Experimentally, GaCaN (P4/nmm) has a volume of 16.05 Å³/atom (diffraction). When GaCaN (No. 129) is calculated with BLYP, the volume per atom is 17.1 Å^3/atom.
We ran r²SCAN on KB2F7 (P21/c) and found that its volume per atom is 13.4 Å^3/atom.
We ran r²SCAN on PaHfRh2 (Fm-3m) and found that its volume per atom is 18.9 Å^3/atom.
In the lab, CuS2 (Pa-3) shows a volume of 16.17 Å³/atom (diffraction). When pyrite CuS2 is calculated with PBEsol, the volume per atom is 15.5 Å^3/atom.
We ran r²SCAN on HfPb2F8 (No. 62) and found that its volume per atom is 13.8 Å^3/atom.
As measured, InSb (F-43m) has a volume of 33.85 Å³/atom (diffraction). We ran r²SCAN on InSb (No. 136) and found that its volume per atom is 37.2 Å^3/atom.
When SnSi3 (P-4m2) is calculated with GFN1-xTB (tight binding), the volume per atom is 24.1 Å^3/atom.
When BeTa4B7 (No. 187) is calculated with r²SCAN, the volume per atom is 9.3 Å^3/atom.
We ran PBEsol on Li2K2TeS (No. 74) and found that its volume per atom is 25.4 Å^3/atom.
When Cu2MgSnS4 (I-42m) is calculated with HSE06, the volume per atom is 20.9 Å^3/atom.
When AlCuI4 (No. 112) is calculated with PBE, the volume per atom is 39.5 Å^3/atom.
We ran r²SCAN on KRh2Te2 (I4/mmm) and found that its volume per atom is 25.2 Å^3/atom.
When ScZnCuF6 (No. 146) is calculated with r²SCAN, the volume per atom is 12.8 Å^3/atom.
When SnTh2N2Br (No. 139) is calculated with r²SCAN, the volume per atom is 22.7 Å^3/atom.
When IrRh3 (Pm-3m) is calculated with PET-OMAD-S (machine-learned potential), the volume per atom is 13.6 Å^3/atom.
When SrCP2 (No. 166) is calculated with PET-OMat-S (machine-learned potential), the volume per atom is 31.3 Å^3/atom.